Simulation summary

Crystal, Space group, Case, experimental value, Theory, Remark, Result
HfTi₂Ni₄Sb₄, "I-42m, #121", -, -, r²SCAN, -, Ti quadrupolar coupling constant C_Q (absolute value) 1.21 MHz; highest nuclear quadrupole resonance frequency of titanium 0.259 MHz; V_zz at the Ni nucleus -3.17 ×10²¹ V/m²; η_Q(Ni) 0.62; Ni quadrupolar coupling constant C_Q (absolute value) 12.4 MHz; highest nuclear quadrupole resonance frequency of nickel 6.60 MHz
GdSeF, "P4/nmm, #129", at the lattice parameters of GdSF, -, GGA-PBEsol, -, min. optical phonon freq. at Γ (imag. as negative) 90.58 cm^-1
LaCeN₂, "R-3m, #166", -, -, HSE, -, magnitude of the largest Ce magnetic moment within atomic spheres 0.76 Bohr magnetons
KZnBe3F9, P-6c2, -, -, r²SCAN, -, effective mass of conduction electrons within the a–b plane 0.66 m₀; electron effective mass along c 0.64 m₀
alpha-cobaltous iodide, "P-3m1, #164", -, -, r²SCAN+U+rVV10, -, phonon free energy F_ph(50 K) 17 meV atom⁻¹; phonon free energy F_ph(100 K) 10 meV atom⁻¹; phonon free energy F_ph(200 K) -20 meV atom⁻¹; phonon free energy F_ph(298 K) -62 meV atom⁻¹; phonon free energy F_ph(600 K) -234 meV atom⁻¹; phonon free energy F_ph(1000 K) -523 meV atom⁻¹
Rb₂Pt(CN)₄ (rubidium platinocyanide), "Imma, #74", "Er_Pt center, at the chemical potentials of the host's decomposition phases", -, r²SCAN with HSE06 band edges, further charges may be stable, ΔE_f(q = +1) with the Fermi energy at the VBM 2.22 eV
MgPt₅As, "P4/mmm, #123", -, -, vdW-DF-C09, -, min. optical phonon freq. at Γ (imag. as negative) 70.80 cm^-1
Fr₂RbLuF₆, "Fm-3m, #225", -, -, r²SCAN, doubtful: two programs disagree under PBEsol, harmonic average of the effective mass of holes over crystal directions 8.407 m₀
MnNiPd₂, "P4/mmm, #123", -, -, r²SCAN, -, atomic volume 13.7 Å^3/atom
Ho₃Cu₃AlSi₂, "Amm2, #38", -, -, r²SCAN, 4f moments left out, net magnetization 0.00 μ_B/atom
CuSe (cupric selenide), "P6₃mc, #186", -, "CuSe (P63/mmc): formation enthalpy = -39.6 kJ/mol (at 298 K, by calorimetry)", r²SCAN+rVV10, -, formation energy -0.16 eV/atom
RbLiThTe₃, "Cmcm, #63", -, -, r²SCAN+rVV10, -, hole effective mass along [010] 0.92 m₀; hole effective mass along the a axis 1.9 m₀; hole effective mass along c 2.9 m₀